First-principles data

Task: estimate the r2SCAN result for triclinic Al2 Ga7 Mg2 in P-1.
Answer: d_NN(Ga–Al) 2.61 angstrom, Ga–Ga nearest-neighbor distance 2.63 angstrom and d_NN(Mg–Ga) 2.83 angstrom

Task: estimate the PBEsol result for tetragonal ordered CoPtNi2Si1.5Ge0.5 in I4mm.
Answer: calculated bandgap 0.0 eV

Task: estimate the r2SCAN+rVV10 result for orthorhombic F6 In2 Si1 in Fmmm.
Answer: formation energy -2.8 eV atom⁻¹

Q: What does r2SCAN give for trigonal Ac1 As2 O8 Rb3 in P-3m1?
A: The formation energy relative to the convex hull is 16 meV atom⁻¹, the cohesion energy is 4.63 eV atom⁻¹, the density ρ is 4.75 g/cm³ and the ΔH_f (incl. SOC) is -2.179 eV atom⁻¹.

Q: What does r2SCAN+rVV10 give for P63/mmc Ti2AlN(0001) on P31c Si3N4(10-10) (remark: this method failed a lab check: work of separation)?
A: The ideal work of separation (W_sep) is 4.53 J/m^2.

Task: estimate the r2SCAN result for hexagonal In2 Ir1 Mg6 in P-62m.
Answer: L* 86, CIELAB a* (+ red, − green) 2, colour coordinate b* 2 and C* 3

Task: estimate the r2SCAN result for monoclinic F1 Mo2 O7 Sc1 in P2/c.
Answer: root-mean-square displacement of Sc along one axis at 298 K 0.070 angstrom, root-mean-square displacement of Mo along one axis at 298 K 0.065 angstrom, root-mean-square displacement of O along one axis at 298 K 0.095 angstrom and root-mean-square displacement of F along one axis at 298 K 0.116 angstrom

Q: What does r2SCAN give for TiVB4 in P6/mmm?
A: The ρ(300 K) is 11 micro-ohm cm.

Task: estimate the r2SCAN+rVV10 result for hexagonal ordered Cd0.75Zn0.25S in P6_3mc.
Answer: formation energy -0.8 eV atom⁻¹

Task: estimate the HSE06 result for nitrogen on the oxygen site (N_O) in triclinic Ca1 Ge1 O3 in P-1 (Wyckoff 2i, at 0.2 0.98 0.38 in direct coordinates) (remark: further charges may be stable).
Answer: trap level E_t − E_v (0/-1) 2.31 eV and trap depth E_c − E_t (0/-1) 2.91 eV

Q: What does r2SCAN+rVV10 shifted to the HSE06 gap give for Rb2Cu2NpTe4 in C2/m?
A: The calculated onset energy in excess of the band gap E_g is 0.21 eV, the E_onset (direct absorption, α = 10/μm) is 1.62 eV, the absorption coefficient at 589 nm from direct transitions is 12 per μm and the ideal solar cell efficiency η (thickness L = 0.5 μm, direct absorption) is 15.2 %.

Task: estimate the HSE12s result for ZrIr2Ni in P4/mmm (remark: without LO-TO splitting).
Answer: highest optical phonon frequency at Γ 234 cm-1

Task: estimate the r2SCAN result for kappa-Al2O3.
Answer: root-mean-square displacement of Al along one axis at 298 K 0.058 angstrom and root-mean-square displacement of O along one axis at 298 K 0.064 angstrom

Task: estimate the r2SCAN+rVV10 result for monoclinic Ga1 O4 V1 in C2/m.
Answer: hole effective mass (harmonic mean over directions) 2.070 m0

Q: What does PBEsol give for LaInCdTeSe2 in Pm (on the lattice of LaInZnTeSe2)?
A: The calculated min. direct gap is 1.092 eV.

Q: What does r2SCAN+rVV10 give for monoclinic Bi2 Pd2 Sr1 in P2_1/m?
A: The Fermi-level density of states is 0.41 per eV per atom.

Q: What does optB88-vdW give for Hf2ZrS4Te2 in P3m1?
A: The formation energy is -1.5 eV atom⁻¹.

Task: estimate the r2SCAN + SOC result for holes in tetragonal Bi1 Ca4 O1 Sb1 in I4mm (remark: The undoped crystal's own electrons and holes change the coefficient by 10 μV/K or more up to 10¹⁸ per cm³ at 900 K, and the second set's often at heavier doping and lower temperature too. Those values hang on the gap, and on giving electrons and holes the same relaxation time. r2SCAN usually makes a gap too narrow. HSE06 gives these bands a gap of 1.09 eV).
Answer: maximum S²σ/τ at 300 K for abs(S) ≥ 100 μV/K 4.1 ×10¹⁰ W/(m K² s)

Q: What does r2SCAN+rVV10 with HSE06 band edges give for a hydrogen interstitial defect (H_i) in orthorhombic Cu1 Rb2 Se4 Ta1 in Fddd (Δμ at the growth limit of lowest defect ΔH_f)?
A: The formation energy at the VBM for charge state +1 is 0.78 eV, the formation energy at the VBM for charge state 0 is 2.07 eV and the formation energy at the VBM for charge state -1 is 3.58 eV.

Task: estimate the r2SCAN result for Ti6In2P in P-62m.
Answer: average Bader volume of Ti 13.5 Å³, average Bader volume of In 28.0 Å³ and average Bader volume of P 21.5 Å³

Task: estimate the r2SCAN result for tetragonal Cr3 Ga1 N1 in P-4m2.
Answer: max. atomic moment 2.43 Bohr magnetons, μ_0M 0.00 T, absolute spin polarisation at the Fermi level 0.00 % and energy of the lowest non-ferromagnetic order relative to the ferromagnetic state -236 meV per magnetic atom

Q: What does r2SCAN give for tetragonal Pt2 Th1 in I4/mmm?
A: The ρ × λ (worst axis) is 23.5 ×10⁻¹⁶ Ω m².

Q: What does r2SCAN give for orthorhombic Pt2 Ta1 in Immm (sheared by +3.6% between the [100] and [010] axes)?
A: The min. optical phonon freq. at Γ (imag. as negative) is 101.9 cm-1.

Task: estimate the r2SCAN result for orthorhombic Cu2 Mg5 Y1 in Immm.
Answer: energy width ΔE of the hyperbolic window 0.00 eV and average interband ε₂ between 800 and 2500 nm 34

Task: estimate the r2SCAN result for orthorhombic B4 Mo3 Nb1 in Amm2.
Answer: mean Bader charge on niobium atoms 1.26 e, mean Bader charge on molybdenum atoms 0.68 e and mean Bader charge on boron atoms -0.82 e

Task: estimate the r2SCAN result for tetragonal Co4 Fe3 Mn1 in P4/mmm.
Answer: R(450 nm) 55 %, R(550 nm) 53 %, R(633 nm) 56 % and R(650 nm) 56 %

Q: What does r2SCAN give for the (10-10) surface of Ni3Ti-type ZrPt3 (terminated by 2 Pt over Zr2Pt2)?
A: The workfunction is 5.1 eV.

Task: estimate the r2SCAN result for TaFeSb in P63mc (on the lattice of ZrFeSb).
Answer: calculated bandgap 0.0 eV
In experiments on unstrained TaFeSb (F-43m), the band gap is 0.53 eV (room-temperature FTIR reflectance).

Task: estimate the r2SCAN result for orthorhombic Ba1 Cu5 P3 in Cmcm.
Answer: interband ε_2 at 3 eV 13 and interband ε_2 at 5 eV 8.3

Task: estimate the HSE06 result for nitrogen on the oxygen site (N_O) in olivine-type Ca2GeO4 (Wyckoff 4c, x = 0.41, y = 0.25, z = 0.26).
Answer: photoluminescence linewidth at 300 K for recombination of a valence-band hole with the defect in charge state -1 0.66 eV

Task: estimate the r2SCAN+U result for the (100) surface of monoclinic F1 Fe1 O3 Se1 in P2_1/c (terminated by O over Se, from the bulk band edges).
Answer: surface ionization potential (IP) 8.4 eV

Task: estimate the PBEsol result for rhombohedral Al1 C2 K1 O6 in R-3.
Answer: incompressibility 65 GPa